DFT results

In experiments on unstrained NiSi3P4 (I-42m), the thermal conductivity is 10 W/(m K) (polycrystal, 300 K, PPMS thermal transport option). NiSi3P4 (I-42m, No. 121) (under biaxial strain of -1% in the (001) plane) was studied in DFT (PBEsol), where its lowest optical phonon at the zone centre (negative if imaginary) equals 128.5 cm⁻¹, its mean lattice thermal conductivity at 300 K equals 35.63 W/(m K), its lattice thermal conductivity across the c axis at 300 K equals 36.34 W/(m K), its lattice thermal conductivity along the c axis at 300 K equals 34.21 W/(m K) and its mean lattice thermal conductivity at 300 K with a single isotope of each element equals 36.80 W/(m K).

AgNO3 (R-3c) (on the lattice of NaNO3) was studied in PBE0@PBE, where its calculated band gap equals 4.0 eV.

Li8TeS3 (Pm-3m, No. 221) was studied in DFT (PBEsol), where its static permittivity equals 8.

Lu2Ni5C3 (P4/mbm) was studied in r2SCAN meta-GGA, where its volume equals 12 Å³ per atom.

Within DFT (PBEsol), Si2GeSn (Pmm2) (+0.75% biaxial strain in the (001) plane) is found to have a transverse speed of sound in a polycrystal of 3.207 km/s and an elastic Debye temperature of 366.5 K.

NaBiF4 (P3) was studied in r2SCAN meta-GGA, where its volume equals 13 Å³ per atom.

Within r²SCAN, from the optical spectrum, B2 YPd is found to have a plasma energy of the free electrons of 6.53 eV.

Within r2SCAN meta-GGA, SrPuF6 (Fm-3m) is found to have a volume of 24 Å³ per atom.

Within r²SCAN+rVV10, Ba5Au4Te3 (P-3m1, No. 164) is found to have a least plasma energy over polarisations of 0.06 eV and a share of sunlight that a flat surface absorbs of 69 %.

Tm4AuN3 (P6_3/mmc, No. 194) was studied in r2SCAN meta-GGA, where its density equals 11.92 g/cm³, its energy above competing phases equals 114 meV/atom and its states at Fermi level equals 0.34 per eV per atom.

In the lab, Ta (Im-3m) at ambient pressure shows a volume of 18.01 Å³/atom (diffraction). Ta (Im-3m, No. 229) (at 12 GPa) was studied in EAM (force field), where its volume equals 17 Å³ per atom.

Within revTPSS, InAl2P2As (I-4m2, No. 119) is found to have an energy of formation of -0.4 eV per atom.

Experiment gives Al (Fm-3m) a = 4.05 Å (fcc, 298 K, X-ray diffraction) and a density of 2.7 g/cm³ (fcc). Within DFT (PBEsol), Al (Fm-3m, No. 225) is found to have a lattice constant a of 4.020 Å, a density of 2.759 g/cm³, a mean distance to the nearest neighbour of 2.842 Å and a mean distance from Al to its 12 nearest neighbours of 2.842 Å.

Within HSE06@PBE, CdZn2Se3 (Cm) (Cm order) is found to have a calculated band gap of 1.7 eV.

Within r2SCAN meta-GGA, Dy6Nb5S16 (Cm, No. 8) is found to have an energy of formation of -1.9 eV per atom.

AgAl3S5 (P1, No. 1) was studied in r²SCAN+rVV10, where its energy of formation equals -1.1 eV per atom.

Within r2SCAN meta-GGA, PtTlPb (F-43m) is found to have a calculated band gap of 0.0 eV.

VSiB (Pnma, No. 62) was studied in r2SCAN meta-GGA, where its density equals 4.98 g/cm³, its energy above competing phases equals 272 meV/atom, its cohesive energy equals 5.53 eV/atom and its states at Fermi level equals 0.15 per eV per atom.

Within r2SCAN meta-GGA, PdV2O6 (P-1, No. 2) is found to have an electronic permittivity of 8.07, a lowest optical vibration of 128 cm⁻¹, a highest vibration at Γ, with the longitudinal shift of 902 cm⁻¹, a largest principal refractive index of 3.08 and a largest principal Born charge of V of 6.94 e.

Within r2SCAN meta-GGA, Tl3AsO4 (Imm2) is found to have an energy of formation of -1.2 eV per atom.

CrAsO3 (Pnma, No. 62) was studied in r2SCAN meta-GGA, where its density equals 5.52 g/cm³, its energy above competing phases equals 148 meV/atom and its cohesive energy equals 4.68 eV/atom.

Zr2ScB6 (R-3m) was studied in DFT (PBEsol), where its volume equals 10 Å³ per atom.

HfSiC2 (P3m1) was studied in DFT (PBE), where its calculated smallest direct gap equals 1.368 eV.

In experiments on TiO2 (phase not stated), the band gap is 3.0 eV (298 K). TiO2 (Pmmn, No. 59) was studied in HSE06 hybrid DFT, where its calculated band gap equals 4.7 eV.